First-principles data

r²SCAN predicts that SrSnO3 (P21/m) has an E above hull of 153 meV atom⁻¹, a cohesive energy of the solid of 5.04 eV per atom, a theoretical density of 5.06 g/cm³ and an E_form (SOC) of -2.325 eV per atom. In the lab, SrSnO3 (perovskite, Pnma) shows a density of 6.434 g/cm³ (from unit-cell volume).
r2SCAN+rVV10 predicts that C9H11N3S2 (P-1) has an E above hull of 233 meV atom⁻¹, a cohesive energy of the solid of 4.62 eV per atom and a theoretical density of 1.49 g/cm³.
r2SCAN+U+rVV10 gives KFe2Cl6 (P-1) an E above hull of 61 meV atom⁻¹ and a theoretical density of 2.58 g/cm³.
r²SCAN gives BaAcMnN4 (P21/m) an E above hull of 51 meV atom⁻¹, a cohesive energy of the solid of 4.88 eV per atom, a theoretical density of 6.38 g/cm³ and an E_form (SOC) of -0.889 eV per atom.
r2SCAN+U gives LaVF6 (Fm-3m) an E above hull of 93 meV atom⁻¹ and a theoretical density of 3.23 g/cm³.
r²SCAN predicts that orthorhombic perovskite BaPuO3 has an E above hull of 0.0 meV atom⁻¹, a cohesive energy of the solid of 6.10 eV per atom, a theoretical density of 8.47 g/cm³ and an E_form (SOC) of -3.372 eV per atom. In the lab, BaPuO3 (Pnma) shows a formation enthalpy of -1661 kJ/mol (a second-law value, by Knudsen-cell mass spectrometry). In the lab, BaPuO3 (cubic, Pm-3m) shows a density of 8.52 g/cm³.
r2SCAN+rVV10 gives Rb5CuCl6 (C2/m) an E above hull of 86 meV atom⁻¹, a cohesive energy of the solid of 3.28 eV per atom and a theoretical density of 2.93 g/cm³.
r²SCAN predicts that SrPH (R3m) has an E above hull of 0.0 meV atom⁻¹, a cohesive energy of the solid of 3.41 eV per atom and a theoretical density of 3.16 g/cm³.
r2SCAN+rVV10 gives K4V2S7 (C2/m) an E above hull of 73 meV atom⁻¹, a cohesive energy of the solid of 3.93 eV per atom and a theoretical density of 2.19 g/cm³.
r2SCAN+U predicts that Mn2(CO3)3 (P-1) has an E above hull of 62 meV atom⁻¹ and a theoretical density of 2.47 g/cm³.
r2SCAN+U+rVV10 gives RbSrMnBr5 (C2/c) an E above hull of 78 meV atom⁻¹ and a theoretical density of 3.50 g/cm³.
r²SCAN gives La2SiO4(CO3) (P-1) an E above hull of 0.0 meV atom⁻¹, a cohesive energy of the solid of 6.73 eV per atom and a theoretical density of 5.04 g/cm³.
r2SCAN+U+rVV10 predicts that CsTi2Cl7 (P21/m) has an E above hull of 7 meV atom⁻¹ and a theoretical density of 2.99 g/cm³.
r2SCAN+rVV10 predicts that TaCl4F (I-4) has an E above hull of 0.0 meV atom⁻¹, a cohesive energy of the solid of 4.44 eV per atom, a theoretical density of 3.64 g/cm³ and an E_form (SOC) of -2.028 eV per atom. When it is measured, the density is 3.57 g/cm³ (tetragonal, calculated from X-ray cell).
r2SCAN+rVV10 predicts that Fr4ZnP2 (R-3m) has an E above hull of 0.0 meV atom⁻¹, a theoretical density of 5.53 g/cm³ and an E_form (SOC) of -0.474 eV per atom.
r2SCAN+rVV10 gives C8H36N4O16P4 (P-1) an E above hull of 101 meV atom⁻¹, a cohesive energy of the solid of 4.18 eV per atom and a theoretical density of 1.67 g/cm³.
r2SCAN+rVV10 predicts that Hg3BeTe4 (P-43m) has an E above hull of 28 meV atom⁻¹, a cohesive energy of the solid of 2.22 eV per atom, a theoretical density of 7.46 g/cm³ and an E_form (SOC) of -0.219 eV per atom.
r2SCAN+rVV10 gives C9H7NS (P212121) an E above hull of 215 meV atom⁻¹, a cohesive energy of the solid of 5.16 eV per atom and a theoretical density of 1.43 g/cm³.
r2SCAN+rVV10 gives C2H12N2O16S3U2 (P1) an E above hull of 64 meV atom⁻¹, a cohesive energy of the solid of 4.67 eV per atom, a theoretical density of 3.73 g/cm³ and an E_form (SOC) of -1.434 eV per atom.
r2SCAN+rVV10 predicts that Cs2LiHSe (Amm2) has an E above hull of 65 meV atom⁻¹, a cohesive energy of the solid of 2.56 eV per atom and a theoretical density of 3.69 g/cm³.
r2SCAN+rVV10 gives CsScGeSe3 (P2_1/m) an E above hull of 11 meV atom⁻¹, a cohesive energy of the solid of 4.23 eV per atom and a theoretical density of 4.53 g/cm³.
r²SCAN predicts that BaZn3V2O8(OH)2 (R-3m) has an E above hull of 0.0 meV atom⁻¹, a cohesive energy of the solid of 4.90 eV per atom and a theoretical density of 4.65 g/cm³.
r2SCAN+U predicts that Rb2AgPuCl6 (I4/m) has an E above hull of 28 meV atom⁻¹ and a theoretical density of 4.01 g/cm³.
r2SCAN+U gives BiMnO3 (P2_1/c) an E above hull of 22 meV atom⁻¹, a theoretical density of 8.39 g/cm³ and an E_form (SOC) of -1.591 eV per atom. Measurements on BiMnO3 (perovskite) find a density of 8.43 g/cm³ (from unit-cell volume).